Computed values

crystal & space group & case & lab value & method & cell volume per atom [A^3/atom] \\
\hline
ThMoTe2O9 & C2/c & - & volume = 14.87 Å³/atom (293 K, diffraction) & r2SCAN & 15.0 \\
CN$_{4}$Ru$_{2}$Ta$_{3}$ & P3m1 & - & - & HSE06 & 10.7 \\
CaAg6Si2 & P4/mmm & - & - & LDA & 17.2 \\
TaMoNi12Ga2 & I4/mmm & - & - & PBEsol & 11.3 \\
KFe2S2 & I4/mmm & - & - & PBEsol & 16.5 \\
MgP$_{2}$S$_{2}$Si$_{2}$ & Fdd2 & - & - & r2SCAN & 20.6 \\
FMo$_{4}$O$_{11}$ & Pc & - & - & r2SCAN+U & 13.5 \\
Cs$_{2}$F$_{4}$Ta & Fmmm & - & - & SCAN+rVV10 & 19.4 \\
P & R-3m & at 2 GPa & P (Cmce) at ambient pressure: volume = 19.03 Å³/atom (293 K, diffraction) & HSE06+D3 & 22.5 \\
ordered In$_{0.5}$Ga$_{2.5}$BP$_{4}$ & R3m & - & - & GFN1-xTB (tight binding) & 20.2 \\
Ca$_{3}$Rh$_{4}$Sb$_{4}$ & Immm & - & - & r2SCAN & 21.0 \\
thortveitite-type magnesium pyroarsenate & - & uniaxial strain ε = +1% along [010] & unstrained Mg2As2O7 (C2/m): volume = 11.77 Å³/atom (diffraction) & PET-OMat-S (machine-learned potential) & 12.4 \\
Eu2CdP2 & Cmc21 & - & - & r2SCAN+rVV10 & 24.8 \\
CTGS (CTGS) & - & - & volume = 12.35 Å³/atom (diffraction) & r2SCANh & 12.2 \\
barium manganese arsenide & I4/mmm & biaxial ε$_{∥}$ = +1%, (100) plane & - & PBEsol & 21.2 \\
Y16Al15RuO48 & P-1 & - & - & r2SCAN0 & 10.1 \\